First-principles data

CuSn₂Zr (space group P4/nmm) / PBEsol+SOC / electron-phonon interaction constant λel-ph: 0.46 / percentage of the electron-phonon coupling constant λ from the three lowest branches: 31 % / superconducting transition temperature: 0.53 K / Tc^aniso: 0.61 K / McMillan superconducting critical temperature: 0.65 K / Allen-Dynes superconducting critical temperature: 0.66 K
B2 InPd / r2SCAN / electron-phonon interaction constant λel-ph: 0.49 / percentage of the electron-phonon coupling constant λ from the three lowest branches: 83 % / superconducting transition temperature: 0.55 K / Tc^aniso: 0.82 K / McMillan superconducting critical temperature: 0.63 K / Allen-Dynes superconducting critical temperature: 0.64 K [observed: superconducting temperature 0.7 K (B2)]
CNSc₄Sn₂ (space group P3̄m1) / PBEsol+SOC / electron-phonon interaction constant λel-ph: 0.26 / percentage of the electron-phonon coupling constant λ from the three lowest branches: 30 % / superconducting transition temperature: 0.00 K / Tc^aniso: 0.00 K / electronic specific heat coefficient γ including electron-phonon enhancement: 11 mJ/(K² mol of formula units) / density of states at the Fermi level for both spins: 0.45 per eV per atom
AgMg₂Sr (space group Cmcm) / r2SCAN / electron-phonon interaction constant λel-ph: 0.29 / percentage of the electron-phonon coupling constant λ from the three lowest branches: 20 % / superconducting transition temperature: 0.00 K / Tc^aniso: 0.00 K / electronic specific heat coefficient γ including electron-phonon enhancement: 6.7 mJ/(K² mol of formula units) / density of states at the Fermi level for both spins: 0.55 per eV per atom
tetracobalt nitride (space group Pm3̄m) / PBEsol / spin-resolved e-ph coupling parameter λ (minority spin): 1.51 / electron–phonon transport coupling constant λtr for minority-spin carriers: 1.64
titanium diantimonide (space group I4/mcm) / r2SCAN / electron-phonon interaction constant λel-ph: 0.10 / percentage of the electron-phonon coupling constant λ from the three lowest branches: 25 % / superconducting transition temperature: 0.00 K / Tc^aniso: 0.00 K / electronic specific heat coefficient γ including electron-phonon enhancement: 1.1 mJ/(K² mol of formula units) / density of states at the Fermi level for both spins: 0.15 per eV per atom
Cu3Ag (space group P4/mmm) / r2SCAN / electron-phonon interaction constant λel-ph: 0.16 / percentage of the electron-phonon coupling constant λ from the three lowest branches: 44 % / superconducting transition temperature: 0.00 K / Tc^aniso: 0.00 K / electronic specific heat coefficient γ including electron-phonon enhancement: 3.0 mJ/(K² mol of formula units) / density of states at the Fermi level for both spins: 0.28 per eV per atom
TaW (space group Imma) / PBEsol+SOC / electron-phonon interaction constant λel-ph: 0.31 / percentage of the electron-phonon coupling constant λ from the three lowest branches: 32 % / superconducting transition temperature: 0.00 K / Tc^aniso: 0.00 K / electronic specific heat coefficient γ including electron-phonon enhancement: 4.2 mJ/(K² mol of formula units) / density of states at the Fermi level for both spins: 0.68 per eV per atom
SrAu3Ge (space group P4/nmm) / r2SCAN / electron-phonon interaction constant λel-ph: 1.33 / percentage of the electron-phonon coupling constant λ from the three lowest branches: 47 % / superconducting transition temperature: 4.1 K / Tc^aniso: 4.2 K / McMillan superconducting critical temperature: 4.2 K / Allen-Dynes superconducting critical temperature: 4.6 K
PSnSr (space group P4/nmm) / r2SCAN / electron-phonon interaction constant λel-ph: 0.59 / percentage of the electron-phonon coupling constant λ from the three lowest branches: 55 % / superconducting transition temperature: 1.3 K / Tc^aniso: 1.7 K / McMillan superconducting critical temperature: 1.5 K / Allen-Dynes superconducting critical temperature: 1.5 K [observed: electron–phonon coupling constant 0.55 (tetragonal CaGaN type, single crystal, by McMillan's formula, heat capacity with inverted McMillan formula), superconducting temperature 2.3 K (by heat capacity, on a single crystal)]
CuLa₃Mg₃Pt₂ (space group P6̄2m) / r2SCAN / electron-phonon interaction constant λel-ph: 0.48 / percentage of the electron-phonon coupling constant λ from the three lowest branches: 18 % / superconducting transition temperature: 0.59 K / Tc^aniso: 0.61 K / McMillan superconducting critical temperature: 0.67 K / Allen-Dynes superconducting critical temperature: 0.69 K
β-LiSn / r2SCAN / electron-phonon interaction constant λel-ph: 0.45 / percentage of the electron-phonon coupling constant λ from the three lowest branches: 13 % / superconducting transition temperature: 0.45 K / Tc^aniso: 0.47 K / McMillan superconducting critical temperature: 0.53 K / Allen-Dynes superconducting critical temperature: 0.54 K
PdRh₂Sn₃Y₃ (space group P6̄2m) / PBEsol+SOC / electron-phonon interaction constant λel-ph: 0.30 / percentage of the electron-phonon coupling constant λ from the three lowest branches: 30 % / superconducting transition temperature: 0.00 K / Tc^aniso: 0.00 K / electronic specific heat coefficient γ including electron-phonon enhancement: 12 mJ/(K² mol of formula units) / density of states at the Fermi level for both spins: 0.42 per eV per atom
Al₂Au₂Tb (space group P4/nmm) / r2SCAN / electron-phonon interaction constant λel-ph: 0.46 / percentage of the electron-phonon coupling constant λ from the three lowest branches: 21 % / superconducting critical temperature Tc in the absence of 4f moments: 0.47 K / Tc (anisotropic gap, no 4f moments): 0.52 K / McMillan superconducting critical temperature in the absence of 4f moments: 0.55 K / Allen-Dynes superconducting critical temperature in the absence of 4f moments: 0.56 K
Ga₁₂Lu₄Pd (space group Im3̄m) / r2SCAN / electron-phonon interaction constant λel-ph: 0.28 / percentage of the electron-phonon coupling constant λ from the three lowest branches: 17 % / superconducting transition temperature: 0.00 K / Tc^aniso: 0.00 K / electronic specific heat coefficient γ including electron-phonon enhancement: 9.4 mJ/(K² mol of formula units) / density of states at the Fermi level for both spins: 0.18 per eV per atom
GeRhY (space group Pnma) / r2SCAN / electron-phonon interaction constant λel-ph: 0.38 / percentage of the electron-phonon coupling constant λ from the three lowest branches: 22 % / superconducting transition temperature: 0.18 K / Tc^aniso: 0.21 K / McMillan superconducting critical temperature: 0.20 K / Allen-Dynes superconducting critical temperature: 0.21 K
Heusler Rh2CuSn (space group Fm-3m) / PBEsol+SOC / electron-phonon interaction constant λel-ph: 0.10 / percentage of the electron-phonon coupling constant λ from the three lowest branches: 54 % / superconducting transition temperature: 0.00 K / Tc^aniso: 0.00 K / electronic specific heat coefficient γ including electron-phonon enhancement: 4.4 mJ/(K² mol of formula units) / density of states at the Fermi level for both spins: 0.42 per eV per atom
Fe₆Ga (space group R3̄m) / PBEsol / spin-resolved e-ph coupling parameter λ (minority spin): 0.48 / electron–phonon transport coupling constant λtr for minority-spin carriers: 0.48
Sr2Pb3 (space group P4/mbm) / r2SCAN / electron-phonon interaction constant λel-ph: 0.78 / percentage of the electron-phonon coupling constant λ from the three lowest branches: 36 % / superconducting transition temperature: 2.0 K / Tc^aniso: 2.1 K / McMillan superconducting critical temperature: 2.2 K / Allen-Dynes superconducting critical temperature: 2.3 K
CuNiSb₂ (space group P3̄m1) / r2SCAN / electron-phonon interaction constant λel-ph: 0.31 / percentage of the electron-phonon coupling constant λ from the three lowest branches: 41 % / superconducting transition temperature: 0.00 K / Tc^aniso: 0.00 K / electronic specific heat coefficient γ including electron-phonon enhancement: 4.3 mJ/(K² mol of formula units) / density of states at the Fermi level for both spins: 0.35 per eV per atom
ThSi2-type BaGe2 (space group I41/amd) / r2SCAN / electron-phonon interaction constant λel-ph: 0.84 / percentage of the electron-phonon coupling constant λ from the three lowest branches: 23 % / superconducting transition temperature: 4.9 K / Tc^aniso: 4.9 K / McMillan superconducting critical temperature: 5.1 K / Allen-Dynes superconducting critical temperature: 5.3 K
Al₂Co₂Si (space group P3̄m1) / r2SCAN / electron-phonon interaction constant λel-ph: 0.24 / percentage of the electron-phonon coupling constant λ from the three lowest branches: 29 % / superconducting transition temperature: 0.00 K / Tc^aniso: 0.00 K / electronic specific heat coefficient γ including electron-phonon enhancement: 8.5 mJ/(K² mol of formula units) / density of states at the Fermi level for both spins: 0.58 per eV per atom
Cu₂InTm (space group Fm3̄m) / r2SCAN / electron-phonon interaction constant λel-ph: 0.35 / percentage of the electron-phonon coupling constant λ from the three lowest branches: 49 % / superconducting critical temperature Tc in the absence of 4f moments: 0.00 K / Tc (anisotropic gap, no 4f moments): 0.00 K / electronic specific heat coefficient γ including electron-phonon enhancement: 4.4 mJ/(K² mol of formula units) / density of states at the Fermi level for both spins: 0.35 per eV per atom
hafnium dodecaboride (space group Fm3̄m) / r2SCAN / electron-phonon interaction constant λel-ph: 0.99 / percentage of the electron-phonon coupling constant λ from the three lowest branches: 73 % / superconducting transition temperature: 6.3 K / Tc^aniso: 6.3 K / McMillan superconducting critical temperature: 7.6 K / Allen-Dynes superconducting critical temperature: 8.1 K